First-principles data

With HSE, we obtain for the iron fluoride FeF6 [C2/c, monoclinic] a sizes of the largest moments within atomic spheres (Fe) of 3.18 μB and a sizes of the largest moments within atomic spheres (F) of 0.12 μB.

Calculations on zeta-FeZn13 ((001) in-plane biaxial strain of -1.2%) with HSE yield a calculated band gap of 0.0 eV.

Calculations on 1T-TiSe2 [P-3m1] (+1.2% uniaxial strain along [1-100]) with r2SCAN+D3(BJ) yield a lattice constant a of 3.564 Å, a lattice constant c of 6.019 Å, a density of 5.199 g/cm³, a mean distance to the nearest neighbour of 2.546 Å, a shortest distance from Ti to its first shell of neighbours of 2.546 Å and a longest distance from Ti to its first shell of neighbours of 2.556 Å. In experiments on unstrained TiSe2 (1T, P-3m1), a = 3.537, c = 6.007 Å (powder). In experiments on unstrained TiSe2 (hexagonal, P-3m1), the density is 5.26 g/cm³.

With r2SCAN with HSE06 band edges, we obtain for Al3Sr on amorphous HfSiO4 (remark: a learned potential made the glass; doubtful) a hole barrier of 5.025 eV.

Calculations on Na2PuO4 [Pbam] with r2SCAN shifted to the HSE06 gap yield a refractive index at long wavelengths of 2.15, an electronic permittivity of 4.63, a refractive index at 589 nm of 2.53, a birefringence at long wavelengths of 0.714, a birefringence at 589 nm of 1.488 and an onset of direct absorption at 1 per μm of 2.54 eV.

With r²SCAN, we obtain for intermetallic Mg4Rh2Ag [R-3m, rhombohedral] a unscreened plasma energy of free electrons of 5.01 eV, a least unscreened plasma energy over polarisations of 4.59 eV, a lowest plasmon of 11.44 eV, a plasmonic quality −ε1/ε2 at 633 nm of 0.75, a sunlight absorbed by an opaque piece of 32 % and a daylight through a 10 nm film of 31 %.

With PBEsol+DMFT, we obtain for NiVO4 [P2/c] (-1.5% uniaxial strain along [010]) a largest lasting moment of a d shell in the paramagnet of 0.837 μB, a largest instantaneous moment of a d shell of 1.399 μB and a mass enhancement of the quasiparticles of 3.032.

With r²SCAN, we obtain for the barium strontium zirconium oxide BaSr3Zr4O12 [Pm, monoclinic] a field gradient Vzz (Ba) of -4.91 ×10²¹ V/m², a field gradient's asymmetry (Ba) of 0.45, a quadrupole coupling size (Ba) of 28.0 MHz and a highest NQR line (Ba) of 14.5 MHz.

Calculations on (CF4)(NOF3) [R3m] with r2SCAN+rVV10 yield a calculated band gap of 6.3 eV.

With GGA-PBEsol, we obtain for AgZnAsO4 [I-4, tetragonal] a formation energy of -1.1 eV per atom.

With r²SCAN, we obtain for Cr3Si on β-Ga2O3(001) an interface energy of 2.34 J/m².

Calculations on the silver gold phosphide AgAuP3 [C2/m, monoclinic] with r2SCAN + SOC (remark: The undoped crystal's own electrons and holes change the coefficient by 10 μV/K or more up to 10¹⁸ per cm³ at 300 K, up to 10¹⁹ at 600 K and up to 10²⁰ at 900 K, and the second set's often at heavier doping and lower temperature too. Those values, of which some even have their sign reversed, hang on the gap, and on giving electrons and holes the same relaxation time. r2SCAN usually makes a gap too narrow. HSE06 gives these bands a gap of 0.56 eV) yield a undoped Seebeck coefficient (300 K) of -129 μV/K, a undoped Seebeck coefficient (600 K) of -90 μV/K and a undoped Seebeck coefficient (900 K) of -84 μV/K.

With r2SCAN+rVV10, we obtain for copper gallium oxide [Pna21, orthorhombic] a density of 5.87 g/cm³, an energy above competing phases of 185 meV/atom and a cohesive energy of 4.58 eV/atom. In experiments on CuGaO2 (R-3m), the density is 6.034 g/cm³ (X-ray).

With r2SCAN+rVV10, we obtain for the cadmium tin chloride CdSn2Cl6 [C2/m, monoclinic] an electron mass (along b) of 0.49 m_e, an electron mass (at 18° from c) of 0.56 m_e and an electron mass (at 18° from the normal to the bc plane) of 1.4 m_e.

Calculations on Ga3N2As [P3m1, trigonal] with MACE-MPA-0 (machine-learned potential) yield a lowest optical phonon at the zone centre (negative if imaginary) of 29.69 cm⁻¹.

With DFT-LDA, we obtain for theta-alumina ((001) in-plane biaxial strain of +1%) an energy relative to the unstrained cell of 2.094 meV/atom and a mean in-plane stress, positive in tension of 3.981 GPa.

Calculations on PdNb2S4Se2 [C2/m] (-1% uniaxial strain along [010]) with rVV10 yield a density of states within about 0.2 eV of the Fermi level of 0.174 states/eV per atom, an energy relative to the unstrained cell of 0.987 meV/atom and a uniaxial stress, positive in tension of -1.536 GPa.

Calculations on CuPtPS2 [Cmc21, orthorhombic] with r2SCAN + SOC (remark: The undoped crystal's own electrons and holes change the coefficient by 10 μV/K or more up to 10¹⁹ per cm³ at 300 K, up to 10¹⁹ at 600 K and up to 10²⁰ at 900 K, and the second set's often at heavier doping and lower temperature too. Those values, of which some even have their sign reversed, hang on the gap, and on giving electrons and holes the same relaxation time. r2SCAN usually makes a gap too narrow. HSE06 gives these bands a gap of 0.71 eV) yield a undoped Seebeck coefficient (a, 300 K) of 50 μV/K, a undoped Seebeck coefficient (a, 600 K) of 22 μV/K, a undoped Seebeck coefficient (a, 900 K) of 0 μV/K, a undoped Seebeck coefficient (b, 300 K) of -80 μV/K, a undoped Seebeck coefficient (b, 600 K) of -42 μV/K and a undoped Seebeck coefficient (b, 900 K) of -32 μV/K.

With r²SCAN, we obtain for intermetallic ScZrNi4Al2(10-10) [P-6m2, hexagonal] (outermost layer half a plane of Al, subsurface ScNi2 and, on the other side, outermost layer half a plane of Al, subsurface ZrNi2) a mean surface energy of 2.13 J/m² and a mean tensile surface stress averaged over directions of 1.7 N/m.

With r²SCAN, we obtain for the cesium hafnium tungsten oxide Cs2HfW3O12 [C2, monoclinic] a mean Bader charge (Cs) of 0.92 e, a mean Bader charge (Hf) of 2.76 e, a mean Bader charge (W) of 3.14 e and a mean Bader charge (O) of -1.17 e.

With HSE, we obtain for Cu2In2Se3S [C2] a formation energy of -0.6 eV per atom.

With r2SCAN+U, we obtain for the barium vanadium oxide Ba3VO5 [P4/ncc, tetragonal] an electrons per atom (filled shells, Ba 5p) of 5.8, a band centre from the valence band top (filled shells, Ba 5p) of -13.05 eV, an electrons per atom (filled shells, V 3d) of 3.1, a band centre from the valence band top (filled shells, V 3d) of -4.36 eV, an electrons per atom (filled shells, O 2p) of 5.1 and a band centre from the valence band top (filled shells, O 2p) of -4.01 eV.

With HSE06 + SOC, we obtain for electron carriers in KAs4O6(N3) [P6/mmm, hexagonal] a highest power factor over relaxation time (with a coefficient of at least 100 microvolt per K, 300 K) of 3.2 ×10¹⁰ W/(m K² s).

Calculations on Sc2O3 [R-3c] (at 300 K) with r²SCAN yield a lattice thermal conductivity of 16 W/(m K), an isotopically pure lattice thermal conductivity of 16 W/(m K), a lattice thermal conductivity in 100 nm grains of 9.3 W/(m K), a lattice thermal diffusivity of 5.7 mm²/s, an isochoric heat capacity of 2.71 MJ/(m³ K) and a heat capacity weighted anharmonic linewidth percent of frequency of 1.4. Experiment gives Sc2O3 (Ia-3) a thermal conductivity of 16.5 W/(m K) (single crystal).

With r2SCAN+U, we obtain for a (201) slab of titanium oxide Ti7O9 [C2/m, monoclinic] (on: cation) an adsorption energy of CO on a metal or metalloid ion of -1.40 eV.

With PET-MAD-S 1.6 (machine-learned potential), we obtain for CaAuAs [P-6m2] (+1.5% uniaxial strain along [1-100]) a lowest optical phonon at the zone centre (negative if imaginary) of 47.73 cm⁻¹.

Calculations on the (100) surface of paramontroseite VO2 [Pnma] (18.5 Å film) with r2SCAN+rVV10 yield a net magnetic moment of 0.3 μB per atom.

With r2SCAN+D3, we obtain for kyawthuite (bismuth antimonate) a highest phonon at Γ with LO-TO splitting of 779 cm⁻¹.

With r²SCAN, we obtain for B2 PdAl a lattice constant a of 3.052 Å, a density of 7.795 g/cm³, a mean distance to the nearest neighbour of 2.643 Å, a shortest distance from Al to its first shell of neighbours of 2.643 Å and a longest distance from Al to its first shell of neighbours of 2.643 Å. As measured, it has a = 3.05 Å (CsCl type) and a density of 7.812 g/cm³ (cubic, phase stable above 1128 K, X-ray).

Calculations on the bismuth indium telluride BiInTe [Pnma, orthorhombic] (for T = 600 K) with r2SCAN+rVV10 yield a lattice thermal conductivity of 1.1 W/(m K), an isotopically pure lattice thermal conductivity of 1.1 W/(m K), a lattice thermal conductivity in 100 nm grains of 0.83 W/(m K), a lattice thermal diffusivity of 0.94 mm²/s, an isochoric heat capacity of 1.19 MJ/(m³ K) and a heat capacity weighted anharmonic linewidth percent of frequency of 2.7.

Calculations on the lithium magnesium hafnium boride LiMgHf2B6 [P21/m, monoclinic] with r²SCAN yield a shear modulus of 66 GPa and a Young's modulus of 168 GPa.

With r2SCAN+U+rVV10, we obtain for Rb4FeSbCl12 [P4/mmm, tetragonal] a mean Bader basin volume (Rb) of 26.9 Å³, a mean Bader basin volume (Fe) of 9.1 Å³, a mean Bader basin volume (Sb) of 12.2 Å³ and a mean Bader basin volume (Cl) of 30.1 Å³.